Within r2SCAN meta-GGA, AgMnF5 (space group C2/c) is found to have a largest atomic magnetic moment of 2.64 μB, a magnetisation μ0M of 0.36 T and a magnitude of the spin polarization at the Fermi level of 100 %.

Within r2SCAN+U, rhombohedral MnZrO3 (space group No. 161) is found to have a largest atomic magnetic moment of 4.17 μB, a magnetisation μ0M of 0.00 T and an energy by which FM order is favored over the best competing order of -28 meV per magnetic atom.

Na2MnF5 (space group P4/mmm) was studied in r2SCAN+U, where its largest atomic magnetic moment equals 3.27 μB, its magnetisation μ0M equals 0.00 T and its energy by which FM order is favored over the best competing order equals -58 meV per magnetic atom.

Within r2SCAN meta-GGA, monoclinic Mn5Ni7Cu4Ge4 (space group No. 5) is found to have a largest atomic magnetic moment of 3.71 μB, a magnetisation μ0M of 1.03 T, a magnitude of the spin polarization at the Fermi level of 22 % and an energy by which FM order is favored over the best competing order of 44 meV per magnetic atom.

cubic V2MoZn (space group No. 225) was studied in r2SCAN meta-GGA, where its largest atomic magnetic moment equals 1.68 μB, its magnetisation μ0M equals 0.00 T, its magnitude of the spin polarization at the Fermi level equals 0.0 % and its energy by which FM order is favored over the best competing order equals -133 meV per magnetic atom.

tetragonal Pr2Co2Si2I (space group No. 115) was studied in r2SCAN meta-GGA (remark: 4f moments left out), where its largest atomic magnetic moment equals 0.85 μB, its magnetisation μ0M equals 0.00 T, its magnitude of the spin polarization at the Fermi level equals 0.0 % and its energy by which FM order is favored over the best competing order equals -18.7 meV per magnetic atom.

Within r2SCAN+U, yavapaiite-type BaMo(PO4)2 is found to have a largest atomic magnetic moment of 1.10 μB, a magnetisation μ0M of 0.00 T and an energy by which FM order is favored over the best competing order of -7 meV per magnetic atom. In the lab, it shows an ordered moment of 1.42 μB (for Mo, with a calculated covalent form factor, at 1.5 K, by neutron diffraction, on a powder).

Within r2SCAN+rVV10, monoclinic CsNaRu2O6 (space group No. 12) is found to have a largest atomic magnetic moment of 1.36 μB and a magnetisation μ0M of 0.00 T.

Within DFT (PBE), cubic CrNb3N4 (space group No. 221) is found to have a largest atomic magnetic moment of 2.40 μB, a magnetisation μ0M of 0.32 T, a magnitude of the spin polarization at the Fermi level of 0.0 % and an energy by which FM order is favored over the best competing order of 122 meV per magnetic atom.

FeGaN2 (space group I-42d) was studied in r2SCAN meta-GGA, where its largest atomic magnetic moment equals 3.38 μB, its magnetisation μ0M equals 0.00 T and its energy by which FM order is favored over the best competing order equals -552 meV per magnetic atom.

Within r2SCAN meta-GGA, cubic SrRhO3 (space group No. 221) is found to have a largest atomic magnetic moment of 0.71 μB, a magnetisation μ0M of 0.25 T, a magnitude of the spin polarization at the Fermi level of 84 % and an energy by which FM order is favored over the best competing order of 16 meV per magnetic atom.

Within r2SCAN+U, monoclinic NiCoF6 (space group No. 13) is found to have a largest atomic magnetic moment of 3.07 μB, a magnetisation μ0M of 0.00 T and an energy by which FM order is favored over the best competing order of -50 meV per magnetic atom.

Within r2SCAN meta-GGA, Heusler Ru2MnSi is found to have a largest atomic magnetic moment of 3.29 μB, a magnetisation μ0M of 0.00 T, a magnitude of the spin polarization at the Fermi level of 0.0 % and an energy by which FM order is favored over the best competing order of -79 meV per magnetic atom.

monoclinic Co3O2(BO3) (space group No. 10) was studied in r2SCAN+U (remark: the magnetic order is undecided), where its largest atomic magnetic moment equals 2.59 μB and its magnetisation μ0M equals 0.00 T. Experiment gives Co3O2(BO3) (Pbam) an ordered moment of 3.8 μB (for Co, the largest of four cobalt sites, at a low temperature, by neutron diffraction).

Na2MnO2 (space group Immm) was studied in r2SCAN meta-GGA, where its largest atomic magnetic moment equals 2.66 μB, its magnetisation μ0M equals 0.00 T and its energy by which FM order is favored over the best competing order equals -68.6 meV per magnetic atom.

tavorite-type Fe(SO4)(OH) was studied in r2SCAN+U, where its largest atomic magnetic moment equals 4.02 μB, its magnetisation μ0M equals 0.00 T and its energy by which FM order is favored over the best competing order equals -72 meV per magnetic atom. When Fe(SO4)(OH) (Pnma) is measured, the ordered moment is 4.55 μB (for Fe, 4.2 K, neutron powder diffraction).

Within r2SCAN meta-GGA, rhombohedral KCa3OsO6 (space group No. 167) is found to have a largest atomic magnetic moment of 1.34 μB, a magnetisation μ0M of 0.00 T and an energy by which FM order is favored over the best competing order of -27 meV per magnetic atom.

Within r2SCAN+U, orthorhombic NaVCl3 (space group No. 63) is found to have a largest atomic magnetic moment of 2.44 μB, a magnetisation μ0M of 0.00 T and an energy by which FM order is favored over the best competing order of -117 meV per magnetic atom.

monoclinic Ac2NiReO6 (space group No. 14) was studied in r2SCAN+U, where its largest atomic magnetic moment equals 1.64 μB, its magnetisation μ0M equals 0.00 T and its energy by which FM order is favored over the best competing order equals -181 meV per magnetic atom.

Within r2SCAN+rVV10, monoclinic K2CuPdCl6 (space group No. 11) is found to have a largest atomic magnetic moment of 0.58 μB, a magnetisation μ0M of 0.00 T and an energy by which FM order is favored over the best competing order of -6.7 meV per magnetic atom.

Within r2SCAN meta-GGA, orthorhombic CaOsO3 (space group No. 63) is found to have a largest atomic magnetic moment of 0.85 μB, a magnetisation μ0M of 0.00 T and an energy by which FM order is favored over the best competing order of -135 meV per magnetic atom.

orthorhombic BaPbFe2O5 (space group No. 74) was studied in r2SCAN meta-GGA, where its largest atomic magnetic moment equals 3.72 μB, its magnetisation μ0M equals 0.00 T and its energy by which FM order is favored over the best competing order equals -315 meV per magnetic atom.

hexagonal CaAgUCl6 (space group No. 174) was studied in r2SCAN+rVV10, where its largest atomic magnetic moment equals 2.74 μB, its magnetisation μ0M equals 0.00 T and its energy by which FM order is favored over the best competing order equals -3 meV per magnetic atom.

Within r2SCAN meta-GGA, tetragonal Co4RhH (space group No. 87) is found to have a largest atomic magnetic moment of 1.93 μB, a magnetisation μ0M of 1.59 T, a magnitude of the spin polarization at the Fermi level of 73 % and an energy by which FM order is favored over the best competing order of 79 meV per magnetic atom.